Computed values

We ran PET-OMat-S (machine-learned potential) on marcasite-type FeSe2 (uniaxial [001] strain of -2%) and found that its energy relative to the unstrained cell is 4.414 meV/atom and its uniaxial stress, positive in tension is -4.253 GPa.
We ran r2SCAN+rVV10 on C4 I1 Nd1 Se1 (space group P-3m1) (remark: 4f moments left out) and found that its net magnetic moment is 0.00 μB per atom.
When Be1 Nb2 (space group I4/mcm) is calculated with DFT (r2SCAN), the formation energy is -0.11 eV per atom.
When F20 Ga1 Lu3 Zr2 (space group Pmn21) is calculated with DFT (r2SCAN), the static dielectric constant is 6.1.
We ran DD-r2SCANH with spin-orbit coupling on Mg1 O6 Po1 Sr2 (space group R-3) and found that its excess of the least direct gap over the band gap by DD-r2SCANH is 0.14 eV.
We ran HSE (33% exact exchange) defect energies in mass action on SnS containing 10^19.85 Na atoms/cm³, grown at 450 °C and anion richness 0.7 (0 = anion-poor, 1 = anion-rich) (remark: in holes, at the solubility limit) and found that its log10 of the doping limit per cm³ is 19.70.
When Ag1 O1 Sb1 Th1 (space group P4/nmm) is calculated with DFT (r2SCAN), the net magnetic moment is 0.00 μB per atom.
We ran DFT (r2SCAN) on BAlP2 (space group R3m) and found that its volume is 16.0 Å³ per atom.
We ran DFT-LDA on B8 N7 P1 (space group P3m1) (remark: doubtful: it includes the strain energy of another functional's geometry) and found that its energy of mixing from BN and BP in the P63mc structure is 290.4 meV/atom.
Experimentally, Pt3Sn (Pm-3m) has a formation enthalpy of -200 kJ/mol (at 298 K, by direct calorimetry). We ran DFT (r2SCAN) on L12 Pt3Sn and found that its formation energy is -0.39 eV per atom.
In the lab, ReO3 (Pm-3m) shows a volume of 13.02 Å³/atom (diffraction). When cubic ReO3 is calculated with DFT (PBE), the volume is 13.4 Å³ per atom.
We ran DFT (r2SCAN) on Cl2 In1 Tl1 (space group C2/m) and found that its mean electron effective mass is 0.32 electron masses.
When Fe1 Ir2 Na1 O8 (space group P2/c) is calculated with r2SCAN+U, the density is 7.08 g/cm³.
When F6 P2 Se6 W3 (space group P321) is calculated with r2SCAN+rVV10 with independent particles and HSE06's gap, at long wavelengths, the long-wave birefringence by independent particles is 0.568 and the long-wave refractive index by independent particles is 2.61.
When a neutral lanthanum vacancy in Ga1 La1 Mg1 (space group P31m) (periodic cell with 27 atoms) is calculated with rev-vdW-DF2, the density of states within about 0.4 eV of the Fermi level is 0.543 states/eV per atom.
We ran the spins' linear response (PBE+U, then mean field) on CaCu5-type GdCo5 (transition: Curie) and found that its mean-field Curie temperature by linear response is 1529 K and its Curie-Weiss temperature by linear response is 99 K.
We ran DFT (r2SCAN) on HfIrGe (space group P31m) (no spin) and found that its volume is 16.4 Å³ per atom.
When Si (Fd-3m) at ambient pressure is measured, the shear modulus is 64.1 GPa, the Young's modulus is 160 GPa (roughly) and the C44 is 79.51 GPa (300 K). When Si (cubic, Fd-3m) at ambient pressure is measured, the C11 is 166 GPa (single crystal, 298 K) and the Poisson's ratio is 0.28. When Si (diamond cubic, Fd-3m) at ambient pressure is measured, the C12 is 63.9 GPa (single crystal, 300 K, picosecond acoustics phonon imaging). We ran PET-OMAD-S (machine-learned potential) on Si-I (under an applied pressure of 4 GPa) and found that its shear modulus (Hill average) is 51.19 GPa, its Young's modulus (Hill average) is 132.0 GPa, its elastic constant C11 is 153.5 GPa, its elastic constant C12 is 79.96 GPa, its elastic constant C44 is 63.90 GPa and its Poisson's ratio (Hill average) is 0.289.
We ran mBJ on perovskite YGaO3 and found that its calculated excess of the least direct gap over the band gap in mBJ is 0.00 eV.
We ran r2SCAN+rVV10 on H2 Li1 O2 P1 (space group C2/m) and found that its exfoliation energy is 10.3 meV/Å², its depth of a free layer's highest filled level below the vacuum's is 6.60 eV, its net moment of a free layer is 0 μB per nm², its calculated excess of a free layer's least direct gap over its band gap is 0.00 eV and its calculated excess of a free layer's band gap over the crystal's is 0.48 eV.
When LiBa2AuSb2 (space group P-6m2) is calculated with r2SCAN+rVV10, the volume is 31.0 Å³ per atom.
In experiments on B1 N1 (hexagonal (h-B1 N1), P63/mmc), the smallest direct gap is 6.45 eV (film, doped, 300 K, photocurrent excitation spectroscopy). When B1 N1 (space group P-6m2) (-3% biaxial strain parallel to (0001)) is calculated with GW (G0W0 from PBE), the calculated smallest direct gap is 6.453 eV.
We ran HSEsol on KAgBr3 (space group Pnma) and found that its volume is 29.9 Å³ per atom.
We ran DFT (PBEsol) on Cl1 O2 Os1 (space group P4/mmm) and found that its formation energy is -0.83 eV per atom.
When Ge3Si (space group P-4m2) (+4.5% uniaxial strain along [001]) is calculated with SevenNet-l3i5 (machine-learned potential), the energy relative to the unstrained cell is 10.76 meV/atom and the uniaxial stress, positive in tension is 3.436 GPa.
We ran DFT (r2SCAN) on O6 Pb1 Zr2 (space group P21/c) and found that its volume is 12.7 Å³ per atom.
We ran DFT (r2SCAN) on Cs3 F8 Nb1 (space group I-42m) and found that its net magnetic moment is 0.00 μB per atom.
When Hf3 Te2 (space group I4/mmm) is calculated with DFT (r2SCAN), the plasma energy in r2SCAN is 2.99 eV, the resistivity at 300 K of a square wire 8 nm wide in r2SCAN is 61.2 μΩ cm, the phonon-limited resistivity at 77 K by Ziman's formula in r2SCAN is 13.21 μΩ cm, the rise of the phonon-limited resistivity with temperature at 300 K in r2SCAN is 0.34 % per K, the Drude lifetime of the electrons at 300 K in r2SCAN is 8.9 fs and the ratio of the highest to the lowest resistivity by direction is 11.41.
We ran DFT (r2SCAN) on La1 Pb1 Se6 Tl1 (space group I422) and found that its density is 6.63 g/cm³, its energy above competing phases is 32 meV/atom and its cohesive energy is 3.54 eV/atom.
When F4 Mo1 (space group Im-3m) is calculated with r2SCAN+U, the density is 5.22 g/cm³.
Experimentally, HfSiO4 (I41/amd) has a formation enthalpy of -2050 kJ/mol (powder, 298 K, drop solution calorimetry). We ran MACE-MPA-0 (machine-learned potential) on hafnon (HfSiO4) and found that its formation energy is -3.37 eV per atom.
When Ba1 N2 Ra1 Zn1 (space group P4/mmm) is calculated with hybrid DFT (HSE06), the calculated band gap is 1.10 eV.